Computed values

Crystal; Symmetry; Case; Functional; Remark; Result; experimental value
orthorhombic Ni4B3; -; -; PBEsol; -; "length of lattice vector a 11.802 Å; unit-cell edge length b 2.981 Å; unit-cell parameter c 6.489 Å"; a = 11.954, b = 2.982, c = 6.568 Å (diffraction, on the paper's own axes)
I41/a CaMoO4(112) on Pnma YCuS2(100), fit 2; -; -; r²SCAN+rVV10 with HSE06 band edges; -; "ΔEv (CaMoO4 relative to YCuS2) -2.89 eV; ΔEc (CaMoO4 relative to YCuS2) -0.720 eV"; -
Cs3AsTe3; C2/c; -; r²SCAN+rVV10; -; cell volume per atom 44.0 Å^3/atom; -
Fm-3m yttrium antimonide (100) on top of I41/amd gadolinium vanadate (110); -; -; r²SCAN+rVV10; this method failed a lab check: work of separation; W_sep 0.913 J m-2; -
La2RhIrP2O2; P-4m2; -; r2SCAN; -; "mean net atomic charge of La from Bader analysis 2.00 e; mean net atomic charge of Rh from Bader analysis -0.17 e; mean net atomic charge of Ir from Bader analysis -0.45 e; mean net atomic charge of P from Bader analysis -0.35 e; mean net atomic charge of O from Bader analysis -1.34 e"; -
Br5 Cs3 Hg1; Pnma, no. 62; -; r²SCAN+rVV10 shifted to the HSE06 gap; -; "real part of the refractive index for E ∥ a at 589 nm 1.81; refractive index along the b axis at 589 nm 1.85; refractive index n in the crystallographic c direction at λ = 589 nm 1.83"; -
MgCdTe2; Pmn21; holes; HSE06 with spin–orbit coupling; -; "(S²σ/τ)_max at T = 300 K 5.9 ×10¹⁰ W/(m K² s); (S²σ/τ)_max at T = 600 K 17 ×10¹⁰ W/(m K² s); (S²σ/τ)_max at T = 900 K 28 ×10¹⁰ W/(m K² s)"; -
Rh3 Si5 U2; Ibam, no. 72; -; r2SCAN; -; "largest on-site spin moment (sphere-integrated) 2.27 μB; ΔE (lowest non-altermagnetic order minus lowest altermagnetic order) -19 meV per magnetic atom"; -
Cs1 S2 Yb1; P63/mmc, no. 194; -; r²SCAN+rVV10; -; Yb-site μ_spin magnitude (incl. SOC) 0.69 μB; -
KCoSbF6; P3; -; r²SCAN+U; -; site-resolved magnetic moment (Co) 2.61 μB; -
Fe3 Ga1 Zr2; P63/mmc, no. 194; -; r²SCAN+DMFT at 600 K with a fixed double counting, paramagnetic; -; "paramagnetic DMFT band gap 0.0 eV; largest long-lived local moment along one axis in paramagnetic DMFT 1.07 μB"; -
Cr1 Ga1 Mn1 V1; F-43m, no. 216; -; r2SCAN; -; "volume dependence of the magnetic moment, ∂ln m/∂ln V 1.86; bulk modulus of elasticity 129 GPa"; -
Co1 Mg1 Zn12; C2/m, no. 12; (100) face, t_film = 10.4 Å; LDA; doubtful: it includes the strain energy of another functional's geometry; E_surf 1.89 J m-2; -
O5 Sr1 V2; Pmmn, no. 59; -; r²SCAN+U; -; B0 71 GPa; -
Bi1 Cr2 Gd1 O8; Imm2, no. 44; -; r²SCAN+U; -; "effective density of states in the valence band at 300 K 8.3e+19 cm^-3; splitting between the top valence band and the next same-spin band 0.03 eV; E_VBM − E_VBM(opposite spin) 1.78 eV"; -
P41212 tellurium dioxide (101) on top of R-3c calcium carbonate (0001); -; -; r²SCAN+rVV10; -; "W_sep 1.01 J m-2; shortest distance across the interface 2.25 Å; interface dipole (ID) 0.97 eV"; -
AlNbO4 (aluminium niobate); P2/c, no. 13; -; PBEsol; -; static dielectric constant κ 22.6; AlNbO4 (C2/m): static permittivity 12 (ceramic, microwave frequency)
B4 C2 O12 Sb2; P21/c, no. 14; -; r²SCAN+rVV10; -; "mass density 3.24 g/cm^3; energy above the lowest-energy combination of other phases 86 meV atom⁻¹; cohesive energy (E_coh) 5.92 eV/atom"; -
Pd2 Pt1 Zr3; P21/m, no. 11; -; r2SCAN; -; "absorption cross section per particle volume (C_abs/V) for a small sphere immersed in water, 400 to 700 nm 16 μm²/μm³; absorption cross section per particle volume (C_abs/V) for a small sphere immersed in water, 700 to 1350 nm 5.0 μm²/μm³"; -
BaBPO5; P3221; N on O's site, site 6c at 0.14 0.32 0.96, in the growth that favours it most; r²SCAN with HSE06 band edges; -; formation energy with the Fermi level at midgap 1.03 eV; -
NaTl2USe4; P2/m; -; r²SCAN+rVV10; -; U-site μ_spin magnitude (incl. SOC) 1.26 μB; -
Ba2 O6 Pt1 Zr1; Fm-3m, no. 225; -; r2SCAN; -; max. NQR freq. (O) 2.09 MHz; -
F10 Hg3 Nb2 O4 S1; Fdd2, no. 43; -; r²SCAN+rVV10; -; cell volume per atom 15.6 Å^3/atom; -
N3 Sn1 Th3; C2/m, no. 12; -; r2SCAN; metallic, and in good metals electrons carry most of the heat; "B/G 2.37; longitudinal acoustic velocity 4.25 km s⁻¹; S-wave velocity VS 2.21 km s⁻¹; Debye sound velocity vD 2.47 km s⁻¹; θD 263 K; κph,min 0.61 W m-1 K-1"; -
Hf1 N1 Zn1 Zr1; C2/m, no. 12; (2,2) superlattice; SG4; -; D(E) averaged from about 0.4 eV below to about 0.4 eV above EF 0.429 states/eV per atom; -
Co3 Mn1 P4; Pm, no. 6; -; r²SCAN with spin–orbit coupling; -; "MCA constant 0.028 MJ/m³; E_MAE 0.016 meV per magnetic atom; net spin magnetization 0.07 T"; -
chalcopyrite cadmium germanium arsenide; -; -; r²SCAN+rVV10; -; "F_vib(50 K) 29 meV atom⁻¹; F_vib(100 K) 23 meV atom⁻¹; F_vib(200 K) 1 meV atom⁻¹; F_vib(298 K) -32 meV atom⁻¹; F_vib(600 K) -176 meV atom⁻¹; F_vib(1000 K) -426 meV atom⁻¹"; -
MgSeO4 (magnesium selenate); Pnma, no. 62; -; r2SCAN; -; "shear elastic modulus 42.8 GPa; E-modulus 106 GPa; Poisson ratio 0.23; mass density 3.73 g/cm^3; bulk modulus of elasticity 62.1 GPa; universal anisotropic index 0.30"; -
MoCoTeO6 in bilayer form; -; -; r²SCAN+rVV10; this method failed a lab check: normal stiffness; out-of-plane interlayer stiffness 116.1 GPa/nm; -
monolayer GaSe on Ag(100); -; -; r²SCAN+rVV10 with HSE06 band edges; this method failed a lab check: a barrier's change between two contacts, against spectra; "electron injection barrier 0.569 eV; hole injection barrier 2.419 eV"; -
Ca1 O6 Sn1 Te1; P312, no. 149; -; r2SCAN; -; electron band mass 0.44 mₑ; -
Cl1 Mn1 S2 Sb1; Pnma, no. 62; -; HSE06; -; calculated band gap 2.55 eV; -